First-principles data

Ba3SrY2Sb2O12 [R3] | r2SCAN meta-GGA | formation energy per atom -2.94 eV atom⁻¹
Ga2Y2Zn [#12] | r2SCAN meta-GGA | formation energy per atom -0.69 eV atom⁻¹
Heusler AlPd2Zr | BEEF-vdW, with its ensemble's spread | formation energy per atom -0.77 eV atom⁻¹
Al3Ge2La3Rh [#189] | r²SCAN+D3(BJ)-ATM+SOC (remark: doubtful: it includes the strain energy of another functional's geometry) | formation energy per atom -0.85 eV atom⁻¹
Ba3Li2O6Ta [#164] | r2SCAN meta-GGA | formation energy per atom -2.75 eV atom⁻¹
B2F8Ni [#15] | r²SCAN+U+rVV10 | formation energy per atom -2.79 eV atom⁻¹
Ag2Cl8KMn [#2] | r²SCAN+U+rVV10 | formation energy per atom -1.01 eV atom⁻¹
AgBaErS3 [#12] | r2SCAN meta-GGA | formation energy per atom -1.89 eV atom⁻¹
AuHfNaO3 [#12] | r2SCAN meta-GGA | formation energy per atom -2.35 eV atom⁻¹
Cu2NiSn [#123] | AM05 | formation energy per atom -0.08 eV atom⁻¹; vs measured: Cu2NiSn (alloy, Fm-3m): formation enthalpy = -56.39 kJ/mol (298 K, tin solution drop calorimetry)
AlCo2Ge2 [#164] | BLYP | formation energy per atom -0.18 eV atom⁻¹
BaO12P4Rb2 [#82] | r2SCAN meta-GGA | formation energy per atom -2.59 eV atom⁻¹
NiPdSi2Zr [#119] | r2SCAN meta-GGA | formation energy per atom -0.80 eV atom⁻¹
CdIO4Re [#12] | r2SCAN meta-GGA | formation energy per atom -1.49 eV atom⁻¹
AgCu2La6 [#71] | r2SCAN meta-GGA | formation energy per atom -0.11 eV atom⁻¹
Hf4InN2Sn [#187] | r²SCAN+SOC | formation energy per atom -1.11 eV atom⁻¹